Reported measurements

composition, source, conventional cell volume
"Th3Ge2 (tetragonal, P4/mbm, Z = 2)", experimental, "264.9 Å³, or 26.49 Å³ per atom"
"Li2SiS3 (Cmc21, 24 atoms per cell, 300 K, powder X-ray diffraction)", experimental, "465.5 Å³, or 19.40 Å³ per atom"
"H8C6N2O (P21/c, Z = 4, 297 K, diffraction)", experimental, "636.8 Å³, or 9.36 Å³ per atom"
"KBaPS4 (Pnma, 28 atoms per cell, diffraction)", experimental, "785.5 Å³, or 28.05 Å³ per atom"